Computed values

crystal & symmetry & system & functional & remark & calculated bandgap energy [eV] & experiment \\
\hline
LiGe$_{3}$P$_{3}$ & Pmc2$_{1}$, orthorhombic & - & HSE06 & - & 1.48 & - \\
Ni$_{2}$Cd$_{2}$MgO$_{5}$ & Cm, monoclinic & - & r²SCAN & doubtful: so small a gap may close between the k-points & 0.06 & - \\
LaY$_{5}$N$_{6}$ & C2/m, monoclinic & - & PBEsol & doubtful: the gap is so narrow that the bands may be crossed or inverted & 0.11 & - \\
BaCm$_{2}$O$_{4}$ & Pnma, orthorhombic & - & r²SCAN & - & 2.53 & - \\
ThCr2Si2-type Ni$_{2}$KSe$_{2}$ & I4/mmm, tetragonal & - & HSE06 & - & 0.00 & band gap = 0 eV (metallic, no gap) \\
ordered In$_{0.5}$Al$_{0.25}$Ga$_{0.25}$S & I$\bar{4}$2m, tetragonal & - & HSE06 & - & 0.47 & - \\
InSc$_{2}$N$_{3}$ & P$\bar{3}$m1, trigonal & (0001) in-plane biaxial strain of -3.6%, no out-of-plane cell relaxation & PBE0 & - & 2.60 & - \\
Cu$_{2}$SiSe$_{3}$ & Cc, monoclinic & - & HSE06 & - & 1.45 & - \\